First-principles data

Ho1 K1 O6 Ti2 in Pmc21, #26 by DFT (PBEsol) => formation energy from the elements -3.13 eV per atom
MnVF5 in C2/c by r2SCAN+U => calculated bandgap 1.66 eV
Ga3 Pt4 in P4/mmm, #123 by r2SCAN meta-GGA => cell volume per atom 15.6 Å3/atom
Cu2 Li1 Pt2 in R-3m, #166 by r2SCAN meta-GGA => calculated bandgap 0.00 eV
Heusler ScAu2Al by DFT (PBEsol) (remark: without LO-TO splitting) => ω_max(Γ) 238 cm-1
Bi2 Co1 Fe1 O6 in P4mm, #99 by r2SCANh => calculated bandgap 2.73 eV
Au1 Cs2 Ge4 Rb1 in Pmmn, #59 by HSE06 hybrid DFT => calculated bandgap 1.19 eV
C1 N1 Ti2 in R-3m, #166 by r2SCAN meta-GGA => shear modulus μ 208 GPa, tensile modulus 501 GPa [measured: C1 N1 Ti2 (alloy, Fm-3m): Young's modulus 430 GPa (sound velocity)]
β-cristobalite-like CO2 by PET-OMAD-S (machine-learned potential) => C44 171.6 GPa, ν_VRH 0.162, longitudinal acoustic velocity (polycrystalline average) 9.931 km/s, transverse wave speed cT in a polycrystalline solid 6.307 km/s, ΘD (elastic) 1050 K [measured: CO2 (Pa-3): Poisson's ratio 0.26 (80 K), longitudinal speed of sound 2.9 km/s (80 K, sound velocity measurement by Yamashita and Kato), transverse speed of sound 1.65 km/s (80 K, sound velocity measurement by Yamashita and Kato); CO2 (solid, Pa-3): Debye temperature 140 K (calorimetric, from low-temperature heat capacity)]
Cs1 I1 in Fm-3m, #225 by r2SCAN meta-GGA => ρ 3.65 g cm⁻³, cohesive energy of the solid 2.74 eV per atom [measured: Cs1 I1 (CsCl type, Pm-3m): density 4.51 g/cm³; Cs1 I1 (Pm-3m): cohesive energy 2.7 eV per atom (from formation heats)]
La1 Li1 P2 Sn1 in I-4m2, #119 by r2SCAN meta-GGA => calculated bandgap 0.00 eV
LaGa2H in P3m1 by DFT (PBE) => formation energy from the elements -0.60 eV per atom
LiTiSe2 in P-3m1, on the lattice of LiTiS2 by r2SCAN meta-GGA => density of states N(E) averaged over approximately EF ± 0.2 eV 0.468 states/eV per atom, average Fermi velocity 4.150 10⁵ m/s
As1 Cl4 N3 S20 in P1, #1 by r2SCAN+D4 => net magnetic moment μ 0.00 μ_B/atom
RbK2Au3P2 in R-3m by r2SCAN, without spin-orbit coupling => effective mass of electrons 0.36 m_e
Bi2 Sn1 Te4 in R-3m, #166 by HSE06 hybrid DFT => calculated minimum direct band gap 0.84 eV